crystal, space group, case, experimental value, method, remark, net magnetic moment μ [Bohr magnetons per atom]
Co₃CuGa₄, "P4/mmm, no. 123", -, -, r²SCAN, -, 0.00
CuSc₂TeO₆, "Cm, no. 8", -, -, r2SCAN+rVV10, -, 0.00
vanadium disulfide, "R3m, no. 160", uniaxial [11̄00] strain of -2.4%, -, rVV10, -, 0.29
δ-MoN, P63mc, -, -, r²SCAN, -, 0.00
Heusler TiCo₂Sn, -, -, saturation moment per atom 0.49 μB, PBEsol, -, 0.50
potassium hexafluorotitanate, "P3̄m1, no. 164", -, -, HSE06, -, 0.00
MnCo2Sn3, Cmmm, +1% biaxial strain in the (100) plane, -, PBEsol, -, 0.52
ZnMn2(PO4)2, C2/c, -, -, r2SCAN+U, -, 0.00
FeCoPt₂Ni₂, "P6̄m2, no. 187", "SL with (m, n) = (2, 2)", -, r²SCAN, -, 1.26
CsAgYBr₆, "C2, no. 5", -, -, r2SCAN+rVV10, -, 0.00
CrIr₂Rh, "I4/mmm, no. 139", -, -, LDA, -, 0.19
Co₂Zn₃, "I4/mmm, no. 139", -, -, r2SCAN+rVV10, -, 0.59
TaNbVWTe₈, "Cm, no. 8", (100) in-plane biaxial strain of +1.5%, -, HSE06, doubtful, 0.11
USn, "Pm3̄m, no. 221", -, -, PBEsol+SOC, -, 1.44
KNpF₅, "C2/c, no. 15", -, -, r²SCAN, -, 0.00
TlCrVI₆, "P312, no. 149", "(112̄0) face, d_slab = 10.6 Å", -, TASK, -, 0.67
MnFe₃Si₄, "R3, no. 146", (0001) in-plane biaxial strain of +1.6%, -, PBEsol, doubtful: the smearing may have much effect on the result, 0.12
Sc₅Si₃, "I4/mcm, no. 140", -, -, r²SCAN, -, 0.24
Sr2ThNb2WO12, C2/c, -, -, r²SCAN, -, 0.00
Mg2IrIn, F-43m, -, -, r²SCAN, -, 0.00
UAl2, Fd-3m, +3% uniaxial strain along [001], -, HISS, -, 1.06
BaSrAl₂, "Amm2, no. 38", -, -, r²SCAN, -, 0.06
Cr₄Se₃S₃, "Cmc2₁, no. 36", -, -, r2SCAN+rVV10, -, 0.00
Fe₅Pt, "Cmmm, no. 65", -, -, r²SCAN, -, 2.46